Simulation summary

formula & space group & case & functional & remark & result & expt. \\
\hline
L12 Pt3Cr & Pm-3m & - & BEEF-vdW & - & D(E) averaged from about 0.4 eV below to about 0.4 eV above EF 1.099 states/eV per atom; spin polarisation in the vicinity of the Fermi level 58.36 %; maximum atom-resolved spin moment 2.722 μ_B & ordered moment 2.88 μB (for Cr, polarized neutron diffraction) \\
hexagonal intermetallic HfRuGa & P-62m & - & DFT-r2SCAN & - & EFG Vzz (Hf) 8.05 ×10²¹ V/m²; hafnium electric field gradient (EFG) asymmetry parameter 0.40; absolute value of eQV_zz/h at the hafnium nucleus 656 MHz; max. NQR freq. (Hf) 138 MHz; EFG Vzz (Ga) 4.98 ×10²¹ V/m²; gallium electric field gradient (EFG) asymmetry parameter 0.45 & - \\
orthorhombic Rb2SrInSb2 (rubidium strontium indium antimonide) & Ibam & - & r²SCAN+rVV10 & - & electronic density of states N(EF) with SO coupling 0.28 per eV per atom & - \\
tetragonal intermetallic Ti2TaIn & P4/mmm & - & DFT-r2SCAN & - & mean atomic volume 18.4 Å^3/atom & - \\
FeF3 & Pm-3m & - & DFT-HSE06 & - & calculated electronic band gap 5.58 eV & - \\
Sn0.125Ge0.875–GaSb0.375P0.625 heterointerface, (110) orientation, at the in-plane lattice constant of Ge & - & - & HSE06 with spin–orbit coupling & - & band offset VBM(Ge0.875Sn0.125) − VBM(GaP0.625Sb0.375) 0.583 eV; calculated band gap of Sn0.125Ge0.875 0.266 eV & - \\
tetragonal CaPdP (calcium palladium phosphide) & I41md & - & DFT-r2SCAN & - & bulk modulus B0 92 GPa & - \\
rhombohedral NaIrF6 (sodium iridium fluoride) & R-3 & uniaxial strain ε = +3% along [1-100] & DFT-r2SCAN & - & net magnetization 0.25 Bohr magnetons per atom & - \\
Sb4B2O9 & Pmmn & - & DFT-HSE06 & without LO-TO splitting & ω_max(Γ) 1457 cm⁻¹ & - \\
tetragonal intermetallic PdPtAgGa & I4/mmm & under biaxial strain of +2% in the (001) plane, other dimensions fixed & DFT-HSE06 & - & calculated electronic band gap 0.00 eV & - \\
triclinic C12H10Cl3N2Sb & P-1 & - & r²SCAN+rVV10 shifted to the HSE06 gap & - & calculated offset of the absorption onset above the band gap 0.07 eV; photon energy hν at the 10 per micron onset of direct absorption 3.24 eV; α_direct at λ = 589 nm 0.00 per μm; ideal solar cell efficiency η (thickness L = 0.5 μm, direct absorption) 7.4 % & - \\
monoclinic intermetallic Ba3Cu2Au4 & C2/m & - & DFT-r2SCAN & - & 450 nm reflectance 42 %; 550 nm reflectance 45 %; 633 nm reflectance 50 %; 650 nm reflectance 50 % & - \\